Simulation summary

r2SCAN+rVV10 run on BaGa2Si2O8 (C2/c) finished: cell volume per atom = 15 Å³/atom; vs measured: volume 14.71 Å³/atom (diffraction)
r2SCAN+rVV10 run on Ba₂SrInO (No. 123) finished: shortest Sr–O bond length = 2.54 Å, shortest Ba–O bond length = 2.77 Å, shortest Ba–In bond length = 3.76 Å
WC run on β-CuCNS (No. 186) (remark: doubtful: it includes the strain energy of another functional's geometry) finished: formation energy from the elements = 0.2 eV atom⁻¹
LDA run on LiInO2 (R-3m) finished: cell volume per atom = 13 Å³/atom
r²SCAN run on Sr2Bi2Se5 (P-3m1) finished: formation energy from the elements = -1.3 eV atom⁻¹
HSE06 run on a-O₀.₆₆₆₇Te₀.₃₃₃₃, molybdenum-for-tellurium substitution (Mo_Te), site-to-site average (remark: this method failed its lab check; a learned potential made the glass) finished: transition level ε(2+/+) measured from the VBM = 2.27 eV, transition level ε(2+/+) measured down from the CBM = 1.65 eV, transition level ε(+/0) measured from the VBM = 2.28 eV, transition level ε(+/0) measured down from the CBM = 1.64 eV, transition level ε(0/−) measured from the VBM = 2.69 eV, transition level ε(0/−) measured down from the CBM = 1.24 eV
r²SCAN run on Ag₇In (No. 225) finished: avg. on-site spring constant k of Ag = 71 N/m, avg. on-site spring constant k of In = 87 N/m
r²SCAN run on Na₃PO₃S (No. 161) finished: electronic band gap at the r2SCAN level without SOC = 4.73 eV
PBEsol run on Ag2Au2SnPbO4 (C2) finished: a-axis length = 8.353 Å, cell parameter along the b axis = 8.867 Å, c-axis lattice parameter = 5.976 Å, ρ = 9.926 g/cm³, average nearest-neighbor distance = 2.088 Å, β (conventional cell) = 130.9 °
r2SCAN+rVV10 run on BaSb₂Cl₁₂ (No. 1) finished: 5p orbital population per Ba atom (occupied states) = 6.0, VBM-referenced center of mass of the occupied Ba 5p partial DOS = -11.53 eV, 5s orbital population per Sb atom (occupied states) = 1.3, VBM-referenced center of mass of the occupied Sb 5s partial DOS = -10.41 eV, 5p orbital population per Sb atom (occupied states) = 2.2, 3p orbital population per Cl atom (occupied states) = 5.4
r²SCAN run on Ta₃O₆N (No. 8) finished: elastic constant C11 = 398 GPa, elastic constant C12 = 144 GPa, elastic constant C13 = 98.8 GPa, elastic constant C22 = 399 GPa, elastic constant C23 = 108 GPa, elastic constant C33 = 431 GPa
r²SCAN run on ZrNbO4F (P2221) finished: static dielectric constant ε_0 = 26